Computed values

Task: estimate the r²SCAN result for La6UO12 [No. 148].
Answer: average volume per atom 17 Å3/atom
In experiments on La6UO12 (R-3), the volume is 16.62 Å³/atom (diffraction).

Q: What does r2SCAN + SOC give for free carriers (electrons) in CsAlO2 (cesium aluminate) [No. 227]?
A: The peak thermoelectric power factor per relaxation time at 300 K is 31 ×10¹⁰ W/(m K² s), the peak thermoelectric power factor per relaxation time at 600 K is 68 ×10¹⁰ W/(m K² s) and the peak thermoelectric power factor per relaxation time at 900 K is 96 ×10¹⁰ W/(m K² s).

Task: estimate the r2SCAN+rVV10 result for La2U2Se9 [No. 51].
Answer: bare Drude plasma energy 3.39 eV, unscreened plasma energy (minimum over polarisation directions) 0.17 eV, energy of the lowest-lying plasmon 16.91 eV, solar absorptance at zero transmittance 61 %, T_lum (film thickness 10 nm) 57 % and width of the photon-energy range with hyperbolic dispersion 0.37 eV

Task: estimate the r2SCAN+rVV10 result for non-crystalline Si0.69Al0.31O1.845 (remark: a learned potential made the glass; the cells have voids).
Answer: density d 2.37 g/cm³

Q: What does HSE give for anti-ReO3 copper(I) nitride (uniaxial strain ε = -1.5% along [111])?
A: The lowest zone-center optical phonon frequency (negative if imaginary) is 103.4 cm⁻¹.

Task: estimate the HSE06 + SOC result for CdSb2 [No. 98].
Answer: intrinsic electrical conductivity divided by the relaxation time at 300 K 0.0011 ×10¹⁸ per Ω m s, intrinsic electrical conductivity divided by the relaxation time at 600 K 0.13 ×10¹⁸ per Ω m s and intrinsic electrical conductivity divided by the relaxation time at 900 K 0.91 ×10¹⁸ per Ω m s

Task: estimate the r2SCAN+U result for Sr2CePuO6 [No. 14].
Answer: number of 5f electrons per plutonium atom in filled states 4.8, mean energy of the filled plutonium 5f states measured from the valence band edge -1.24 eV, number of 2p electrons per oxygen atom in filled states 4.9 and mean energy of the filled oxygen 2p states measured from the valence band edge -2.52 eV

Q: What does r2SCAN+U give for huntite-type TbCr3(BO3)4?
A: The average electron effective mass is 4.10 m0.

Task: estimate the r²SCAN result for LaIrAl4Si2 [P4/mmm].
Answer: PDOS(E_F) of lanthanum 5d orbitals per eV per atom of La 0.32, PDOS(E_F) of lanthanum 4f orbitals per eV per atom of La 0.18, PDOS(E_F) of iridium 5d orbitals per eV per atom of Ir 0.070, PDOS(E_F) of aluminum 3p orbitals per eV per atom of Al 0.21 and PDOS(E_F) of silicon 3p orbitals per eV per atom of Si 0.20

Task: estimate the r2SCAN + SOC result for holes in ZnTi(SO4)3 [R3c] (remark: The holes are so heavy that they may hop rather than move in bands, which the calculation assumes).
Answer: peak thermoelectric power factor per relaxation time at 300 K 4.6 ×10¹⁰ W/(m K² s), peak thermoelectric power factor per relaxation time at 600 K 5.2 ×10¹⁰ W/(m K² s) and peak thermoelectric power factor per relaxation time at 900 K 4.9 ×10¹⁰ W/(m K² s)

Q: What does r2SCAN+U+rVV10 give for CsSrTiBr6 [No. 1]?
A: The conduction-band effective mass at 7° to the b direction is 5.2 m0, the effective electron mass in the a direction is 16 m0 and the electron effective mass m_e* at 7° from the (001) normal is 36 m0.

Task: estimate the r²SCAN result for CuAu [Imma].
Answer: average partial charge on copper by Bader partitioning 0.35 e and average partial charge on gold by Bader partitioning -0.35 e